Calculations on Ca₂V₃O₈ [C2/m, #12] with r²SCAN+U yield a calculated smallest direct band-gap energy Eg,dir of 1.19 eV. With HSE06, we obtain for Lu₃RuO₇ [Amm2, #38] a calculated smallest direct band-gap energy Eg,dir of 2.44 eV. Calculations on CsRbCdF₄ [I4mm, #107] with HSE06 yield a calculated smallest direct band-gap energy Eg,dir of 6.98 eV and a calculated fundamental gap including spin–orbit effects of 6.00 eV. With HSE06, we obtain for C₁₅H₇NO₃ [P2₁, #4] a calculated smallest direct band-gap energy Eg,dir of 2.12 eV and a calculated fundamental gap including spin–orbit effects of 2.11 eV. With HSE06, we obtain for C₁₀H₁₂CdN₁₀O₄S₂ [P2₁/c, #14] a calculated smallest direct band-gap energy Eg,dir of 5.02 eV and a calculated fundamental gap including spin–orbit effects of 5.01 eV. With evGW0, we obtain for monoclinic GeP (using the r2SCAN-rVV10 relaxed structure) a calculated smallest direct band-gap energy Eg,dir of 1.47 eV. As measured, it has a band gap of 0.9 eV. With HSE06, we obtain for Ba(O₂)₂ [C2/c, #15] a calculated smallest direct band-gap energy Eg,dir of 0.27 eV. With r²SCAN+rVV10, we obtain for C4H7Al3FN2O12P3 [P-1] a calculated smallest direct band-gap energy Eg,dir of 5.19 eV. Calculations on Sr₂Ti₃O₈ [C2/m, #12] with HSE06 yield a calculated smallest direct band-gap energy Eg,dir of 4.67 eV and a calculated fundamental gap including spin–orbit effects of 4.49 eV. Calculations on Ba₅Pt₂AlO₁₁ [Pnma, #62] with HSE06 yield a calculated smallest direct band-gap energy Eg,dir of 0.78 eV. With HSE06, we obtain for CsCmO₂ [P6₃/mmc, #194] a calculated smallest direct band-gap energy Eg,dir of 3.43 eV and a calculated fundamental gap including spin–orbit effects of 2.95 eV. With HSE06, we obtain for KCoVSe₃ [P2₁/m, #11] a calculated smallest direct band-gap energy Eg,dir of 1.03 eV. Calculations on C18H20N8O2Pt [P-1] with HSE06 yield a calculated smallest direct band-gap energy Eg,dir of 3.97 eV, a calculated fundamental gap including spin–orbit effects of 3.54 eV and a calculated lowest direct energy gap with spin–orbit effects of 3.76 eV. Calculations on Rb₂Pb₂Si₂O₇ [P-3m1, #164] with HSE06 yield a calculated smallest direct band-gap energy Eg,dir of 4.48 eV, a calculated fundamental gap including spin–orbit effects of 4.28 eV and a calculated lowest direct energy gap with spin–orbit effects of 4.39 eV. Calculations on ZrSe2S [P21/m] with r²SCAN+rVV10 yield a calculated smallest direct band-gap energy Eg,dir of 0.89 eV. With HSE06, we obtain for Ca₂Ag₃Cl₈ [C2/m, #12] a calculated smallest direct band-gap energy Eg,dir of 0.65 eV. With HSE06, we obtain for Ba₂MnTiO₆ [R-3m, #166] a calculated smallest direct band-gap energy Eg,dir of 3.05 eV. With r2SCAN, we obtain for CsHgBe2F8 [C2/m] a calculated smallest direct band-gap energy Eg,dir of 0.33 eV and a calculated fundamental gap including spin–orbit effects of 0.29 eV. With HSE06+D3, we obtain for Bi₃SbSe₆ [R3m, #160] a calculated smallest direct band-gap energy Eg,dir of 0.44 eV, a density of 7.55 g/cm3 and a decomposition energy (negative if stable) of 7 meV per atom. Calculations on Cu₂HgSiSe₄ [I-42m, #121] with r2SCAN yield a calculated smallest direct band-gap energy Eg,dir of 0.23 eV and a calculated fundamental gap including spin–orbit effects of 0.19 eV. With HSE06, we obtain for Gd2Si2O7 [Pnma] a calculated smallest direct band-gap energy Eg,dir of 6.87 eV and a calculated fundamental gap including spin–orbit effects of 6.74 eV. Calculations on C₃H₄KN₃OS₃ [P-1, #2] with r²SCAN+rVV10 yield a calculated smallest direct band-gap energy Eg,dir of 2.49 eV. With HSE06, we obtain for RbTlSe [P3m1, #156] a calculated smallest direct band-gap energy Eg,dir of 2.12 eV, a calculated fundamental gap including spin–orbit effects of 1.78 eV and a calculated lowest direct energy gap with spin–orbit effects of 1.92 eV. Calculations on C₁₂H₁₀Cl₂HgN₂ [P-1, #2] with HSE06 yield a calculated smallest direct band-gap energy Eg,dir of 2.93 eV, a calculated fundamental gap including spin–orbit effects of 2.91 eV and a calculated lowest direct energy gap with spin–orbit effects of 2.93 eV. With HSE06, we obtain for AlB₃N₄ [P-43m, #215] a calculated smallest direct band-gap energy Eg,dir of 4.95 eV, a density of 3.47 g/cm3 and a decomposition energy (negative if stable) of 351 meV per atom. With HSE06, we obtain for LiCa₇Lu₂BiS₄F₁₆ [I4mm, #107] a calculated smallest direct band-gap energy Eg,dir of 1.06 eV. Calculations on C₉H₈N₃O₅SV [P2₁/m, #11] with HSE06 yield a calculated smallest direct band-gap energy Eg,dir of 1.41 eV and a calculated fundamental gap including spin–orbit effects of 1.41 eV. With HSE06, we obtain for RbKSn₂Sb₂ [P3m1, #156] a calculated smallest direct band-gap energy Eg,dir of 0.73 eV, a calculated fundamental gap including spin–orbit effects of 0.58 eV and a calculated lowest direct energy gap with spin–orbit effects of 0.63 eV. With HSE06, we obtain for Na2CeUS4 [P2/m] a calculated smallest direct band-gap energy Eg,dir of 0.72 eV. With HSE06, we obtain for SbPO₂F₆ [P-1, #2] a calculated smallest direct band-gap energy Eg,dir of 6.96 eV, a calculated fundamental gap including spin–orbit effects of 6.93 eV and a calculated lowest direct energy gap with spin–orbit effects of 6.96 eV. With HSE06, we obtain for AgPd(IO₃)₃ [P-1, #2] a calculated smallest direct band-gap energy Eg,dir of 3.37 eV, a calculated fundamental gap including spin–orbit effects of 3.26 eV and a calculated lowest direct energy gap with spin–orbit effects of 3.31 eV. With HSE06, we obtain for ZnTiN₂ [P3m1, #156] a calculated smallest direct band-gap energy Eg,dir of 2.49 eV and a calculated fundamental gap including spin–orbit effects of 2.14 eV.